DFT results

BiOSc2 (space group P4/nmm) was studied in r2SCAN, where its ρλ figure of merit along the worst transport axis equals 223 ×10⁻¹⁶ Ω m².

BaBeGeO4 (space group Cm) was studied in r2SCAN (remark: doubtful), where its direction-averaged hole mass m_h (harmonic mean) equals 2.156 m0.

The (10-10) facet of NSi3Ta5 (space group P6_3/mcm) was studied in PBEsol, where its surface formation energy equals 2.61 J/m^2.

C18H24CuN2O16S2 (space group P-1) was studied in r2SCAN+rVV10, where its n(C 2p) per atom summed over filled states equals 2.6, its C 2p-band center vs. VBM (occupied states) equals -5.46 eV, its n(O 2p) per atom summed over filled states equals 4.8, its O 2p-band center vs. VBM (occupied states) equals -4.44 eV, its n(S 3p) per atom summed over filled states equals 1.4 and its S 3p-band center vs. VBM (occupied states) equals -7.60 eV.

The Vac_Mg× defect (next to 4 In and 4 Mg) in Ca3In8Mg3 (space group C2/m) (periodic cell with 28 atoms) was studied in r2SCAN, where its DOS within ~0.4 eV of E_F equals 0.337 states/eV per atom.

Within r2SCAN+rVV10, antiperovskite OPbSr3 (space group Pm-3m) is found to have a crystal elongation from the Wulff construction of 1, a degree of flatness of the equilibrium particle shape of 1, a surface area fraction of the dominant form on the equilibrium crystal shape of 55 %, a weighted surface energy γ̄ (Wulff shape) of 0.86 J/m^2, a 5 nm particle formation energy of -1.522 eV atom⁻¹ and a sphericity of the Wulff shape of 0.961.

Within r2SCAN+rVV10, C12H12CdN10O2 (space group P2_1/c) is found to have an incompressibility of 27 GPa.

AgNi2Sn2 (space group P3m1) was studied in PBEsol, where its C33 equals 214.9 GPa, its C44 equals 49.46 GPa, its orientationally averaged unscreened plasma frequency equals 4.903 eV, its in-plane Drude plasma frequency equals 5.410 eV, its c-axis Drude plasma frequency equals 3.685 eV and its ρ × λ (directional average) equals 14.08 10⁻¹⁶ Ω m².

Within SevenNet-l3i5 (machine-learned potential), Ge2Lu2O7 (space group C2/m) is found to have a lowest zone-center optical phonon frequency (negative if imaginary) of -36.04 1/cm.

Within r2SCAN with HSE06 band edges, Mg on In's site in Ba2InO3F (space group P4/nmm) (remark: further charges may be stable) is found to have a trap level E_t − E_v (0/−) of 0.75 eV and a trap depth E_c − E_t (0/−) of 2.87 eV.

Within r2SCAN+rVV10, 3R-CuGaO2 is found to have an incompressibility of 179 GPa. In the lab, it shows a bulk modulus of 202 GPa (delafossite, powder).

CrNiS4Ti (space group Imma) was studied in r2SCAN, where its electronic DOS at the Fermi energy equals 0.12 per eV per atom.

a film of Pm-3m SrHg(100) on Pbcn CaB2O4(101) was studied in r2SCAN+rVV10 (remark: this method failed a lab check: work of separation), where its work of separation (WoS) equals 0.65 J/m^2.

MgS (space group P6_3mc) was studied in r2SCAN, where its low-frequency dielectric constant equals 6.3. In the lab, MgS (rock salt, Fm-3m) shows a static permittivity of 11.

Within r2SCAN, Cl18K2Nb6Y (space group R-3) is found to have a formation energy relative to the convex hull of 10 meV/atom, a cohesive energy per atom of 4.32 eV atom⁻¹ and a calculated density of 3.49 g cm⁻³.

The (100) surface of CaRhSb2 (space group P4/nmm) (8.6 Å film) was studied in v2-sregTM (remark: doubtful), where its DOS within ~0.2 eV of E_F equals 0.293 states/eV per atom.

Within r2SCAN, YZn10Al2 (space group Fmmm) is found to have an incompressibility of 92 GPa.

Within r2SCAN+rVV10, MgCoNi3O8 (space group R-3m) (+3% biaxial strain in the (11-20) plane) is found to have a DOS within ~0.4 eV of E_F of 0.633 states/eV per atom, a strain energy E_s of 12.97 meV/atom and an average in-plane stress (σ_xx + σ_yy)/2 (tensile > 0) of 6.737 GPa.

Within r2SCAN, Ag9Al4Mg2 (space group P-3m1) is found to have an average Bader volume of Mg of 5.9 Å3, an average Bader volume of Ag of 20.4 Å3 and an average Bader volume of Al of 15.1 Å3.

AgGaPdPt (space group I4/mmm) was studied in PBEsol, where its DOS within ~0.2 eV of E_F equals 0.263 states/eV per atom.

YZr2Zn (space group Immm) was studied in r2SCAN, where its Y 4d partial density of states at the Fermi level per eV per Y atom equals 0.75, its Zr 4d partial density of states at the Fermi level per eV per Zr atom equals 0.80 and its Zn 3d partial density of states at the Fermi level per eV per Zn atom equals 0.011.

Within r2SCAN with HSE06 band edges, the Vac_Ca defect in Ca4N4Si (space group P2_1/c) (site 4e, (x, y, z) = (0.35, 0.65, 0.23), μ limit with the lowest defect E_form) is found to have a defect formation energy of the +2 charge state for E_F at the valence band edge of 2.60 eV, a defect formation energy of the -1 charge state for E_F at the valence band edge of 4.56 eV and a defect formation energy of the -2 charge state for E_F at the valence band edge of 5.74 eV.

Within HSE06, Gd2O4Sr (space group Fd-3m) is found to have a theoretical minimum direct band gap of 5.14 eV.

B3MoTa (space group Cmcm) was studied in r2SCAN, where its free-carrier plasma energy without interband screening equals 5.32 eV, its minimum principal-axis bare plasma energy ħω_p,min equals 3.44 eV, its quasi-static Q_LSPR (−ε_1/ε_2) at 633 nm equals 0.50, its fraction of incident sunlight absorbed by an opaque specimen equals 33 %, its daylight transmission at 10 nm thickness equals 20 % and its spectral width of the hyperbolic regime equals 0.00 eV.

Cu2Ga2Mg7 (space group C2/m) was studied in r2SCAN, where its Cu 3d partial density of states at the Fermi level per eV per Cu atom equals 0.067, its Ga 4s partial density of states at the Fermi level per eV per Ga atom equals 0.088 and its Ga 4p partial density of states at the Fermi level per eV per Ga atom equals 0.45.

Within r2SCAN, CrLiS2 (space group P-3m1) is found to have an EFG V_zz (Li) of -0.013 ×10²¹ V/m², a Li-site field-gradient asymmetry parameter of 0.01, a Li quadrupolar coupling magnitude of 0.012 MHz, a highest nuclear quadrupole resonance frequency of lithium of 0.006 MHz, an EFG V_zz (Cr) of 0.34 ×10²¹ V/m² and a Cr-site field-gradient asymmetry parameter of 0.40.

Within r2SCAN, orthorhombic BaO5Si2 is found to have an electron Fröhlich coupling constant of 3.20, a binding energy of the electron polaron of 158 meV, an electron effective mass including polaronic renormalisation of 0.95 m0, a valence-band Fröhlich constant of 9.73 and an average ħω_LO of 47 meV.

Within r2SCAN, MoNb12Sn3 (space group Pmmm) is found to have a free-carrier plasma energy without interband screening of 2.69 eV, a minimum principal-axis bare plasma energy ħω_p,min of 2.48 eV, a lowest plasmon energy of 19.84 eV, a quasi-static Q_LSPR (−ε_1/ε_2) at 633 nm of 0.22, a fraction of incident sunlight absorbed by an opaque specimen of 35 % and a daylight transmission at 10 nm thickness of 18 %.

Within r2SCAN+rVV10, amorphous Sn0.75In0.16Zn0.09Ox (remark: a learned potential made the glass; this method failed its lab check; its conductivities tend to be low) is found to have a harmonic (Allen-Feldman) thermal conductivity at 600 K of 0.936 W m⁻¹ K⁻¹.

Ca3LiO6Ru (space group R-3c) was studied in r2SCAN + SOC, where its m_L(O) with spins along the c direction equals 0.003 μB and its orbital contribution to the O magnetic moment with spins oriented along the a axis equals 0.003 μB.

IrPdTi6 (space group I4/mmm) was studied in r2SCAN, where its density of states at the Fermi level with spin-orbit coupling equals 1.04 per eV per atom.

Within r2SCAN+U, CoCrCu2O4 (space group P-3m1) is found to have a mean onsite force constant of the copper atoms of 174 N/m, a mean onsite force constant of the cobalt atoms of 474 N/m, a mean onsite force constant of the chromium atoms of 400 N/m and a mean onsite force constant of the oxygen atoms of 290 N/m.